LuZnBe(PO4)F4 (space group I-4m2, no. 119)
functional: a hybrid's calculation of manganese's light (HSE06 ΔSCF on r2SCAN+U's structure, scaled to measurement)
photon energy of Mn(II) emission: 2.49 eV

tetragonal Sr2MgTeO6
functional: a hybrid's calculation of manganese's light (HSE06 ΔSCF on r2SCAN+U's structure, scaled to measurement)
photon energy of Mn(II) emission: 1.98 eV